Al3CuNd [I4mm, No. 107] by r2SCAN meta-GGA → heat of formation -0.52 eV atom⁻¹
HgBaRb2F6 [P21/c, No. 14] by r2SCAN meta-GGA → heat of formation -2.87 eV atom⁻¹
TiGe2O6 [Cmmm] by r2SCAN meta-GGA → heat of formation -2.31 eV atom⁻¹
tetragonal Ni3Pr4O10 by r2SCAN meta-GGA → heat of formation -2.60 eV atom⁻¹
FeO2H [R3m, No. 160] by r2SCAN+rVV10 → heat of formation -1.42 eV atom⁻¹ [observed: Fe2O3(H2O) (phase not stated): formation enthalpy -267.2 kcal/mol (298 K)]
TlSbO2 [C2/c, No. 15] by r2SCAN+rVV10 → heat of formation -1.21 eV atom⁻¹
VLuO3 perovskite by r2SCAN+U → heat of formation -3.25 eV atom⁻¹
As2SeS2 [P21, No. 4] by r2SCAN+D4 → heat of formation -0.16 eV atom⁻¹
cubic TaKO3 by HSE06+D3 → heat of formation -2.81 eV atom⁻¹ [observed: formation enthalpy -1408 kJ/mol, or -2.919 eV/atom (perovskite, powder, calorimetry)]
2H-LiNbSe2 [P63/mmc] by r2SCAN meta-GGA → heat of formation -1.21 eV atom⁻¹
LiLu5Ti2O12 [P-1] by r2SCANh → heat of formation -3.59 eV atom⁻¹
FeAg2GeSe4 [I-42m, No. 121] by r2SCAN meta-GGA → heat of formation -0.26 eV atom⁻¹ [observed: FeAg2GeSe4 (phase not stated): formation enthalpy -228.7 kJ/mol (298 K, first of two phase regions, EMF of galvanic cells)]
SnPb5S4Se2 [P1, No. 1] by DFT-LDA (remark: doubtful: it includes the strain energy of another functional's geometry) → heat of formation -0.55 eV atom⁻¹
Ni2Ir4Ge3 [Amm2, No. 38] by PET-OMat-S (machine-learned potential) → heat of formation -0.08 eV atom⁻¹
RhFeSrNaO6 [R3, No. 146] by r2SCAN+U → heat of formation -1.66 eV atom⁻¹
Au2PdCa [P4/mmm, No. 123] by r2SCAN meta-GGA → heat of formation -0.62 eV atom⁻¹